Computed values

ordered Ge0.25Si0.75 [P-6m2, no. 187], on the lattice of SnSi3; r2SCAN (remark: without LO-TO splitting); highest zone-center phonon 440 cm⁻¹; vs expt.: Ge0.25Si0.75 (diamond-type random alloy, Fd-3m): highest zone-centre phonon = 502 cm⁻¹ (film, 300 K, Raman scattering)
Sn3Se2S2 [C2/m, no. 12]; r2SCAN+rVV10 (remark: without LO-TO splitting); highest zone-center phonon 285 cm⁻¹
PbH3BrClF [Pnma, no. 62], at 4 GPa; rVV10 (remark: without LO-TO splitting); highest zone-center phonon 1873 cm⁻¹
TaNb5 [Cmmm, no. 65]; HISS (remark: without LO-TO splitting); highest zone-center phonon 192 cm⁻¹
Pd2NiPtGe2 [P-4m2, no. 115]; MACE-MPA-0 (machine-learned potential) (remark: without LO-TO splitting); highest zone-center phonon 253 cm⁻¹
MgBeHg2S4 [I-42m, no. 121]; HISS (remark: without LO-TO splitting); highest zone-center phonon 492 cm⁻¹
Ga3BP4 [R3m, no. 160]; r2SCAN (remark: without LO-TO splitting); highest zone-center phonon 724 cm⁻¹
InAl4As4Sb [I-4m2, no. 119]; PBEsol (remark: without LO-TO splitting); highest zone-center phonon 364 cm⁻¹